DFT results

W2Be3Si (P4332), pH: 7
functional: a Pourbaix diagram (r²SCAN, with tabulated energies of ions and oxides)
aqueous decomposition free energy ΔG_pbx at 0 V and pH 7: 2.47 eV atom⁻¹
atomic fraction lost to dissolution or gas evolution at pH 7 and 0 V (excluding O and H): 33 %
volume ratio of oxygen-containing solid products to the parent phase at pH 7 and 0 V: 1.4